DFT results

Task: estimate the DFT (r2SCAN) result for Ta6PtSn (No. 200).
Answer: atomic volume 17.9 Å³ per atom

Q: What does DFT (r2SCAN) give for Ba2RhBi2 (No. 44)?
A: The atomic volume is 37.5 Å³ per atom.

Q: What does DFT (r2SCAN) give for K2Be2MnS4 (No. 23)?
A: The atomic volume is 20.1 Å³ per atom.

Q: What does DFT (r2SCAN) give for YVB4 (No. 65)?
A: The atomic volume is 10.0 Å³ per atom.

Task: estimate the PBE+D3 result for rock-salt LaS (pressurized to 2 GPa).
Answer: atomic volume 24.2 Å³ per atom
As measured, LaS (Fm-3m) at ambient pressure has a volume of 24.24 Å³/atom (diffraction).

Q: What does r2SCAN+rVV10 give for Li3Cu2Si (P-3m1)?
A: The atomic volume is 12.6 Å³ per atom.

Task: estimate the r2SCAN+rVV10 result for CsCa2InBr6 (No. 146).
Answer: atomic volume 35.2 Å³ per atom

Task: estimate the r2SCAN+rVV10 result for Cs2LiAgPo2 (Pmma).
Answer: atomic volume 39.1 Å³ per atom

Task: estimate the DFT (r2SCAN) result for RaMgAcTaO6 (No. 131).
Answer: atomic volume 13.6 Å³ per atom

Task: estimate the DFT (r2SCAN) result for CsTaN2 (I-42d).
Answer: atomic volume 21.3 Å³ per atom

Q: What does DFT (r2SCAN) give for V2SiB2 (No. 194)?
A: The atomic volume is 10.1 Å³ per atom.

Task: estimate the rSCAN result for HfSiC2 (No. 156) (+2% uniaxial deformation along [1-100]).
Answer: atomic volume 13.1 Å³ per atom

Q: What does DFT (r2SCAN) give for PdAu4 (No. 87)?
A: The atomic volume is 16.9 Å³ per atom.

Q: What does hybrid DFT (HSE06) give for Na2Ni3O6 (C2/m)?
A: The atomic volume is 10.3 Å³ per atom.

Q: What does DFT-PBEsol give for Ti5MoSb2 (No. 47)?
A: The atomic volume is 16.8 Å³ per atom.

Task: estimate the Stillinger-Weber (force field) result for CdZnSSe (No. 156).
Answer: atomic volume 23.6 Å³ per atom